The first ionization energy of francium (Fr) is 4.07 eV. The element holmium (Ho) has a first ionization energy of 6.02 eV. The first ionization energy of samarium (Sm) is 5.64 eV. The measured first ionization energy of tantalum (Ta) is 7.55 eV. For xenon (Xe), the first ionization energy is 12.13 eV. The first ionization energy of gold (Au) is 9.23 eV.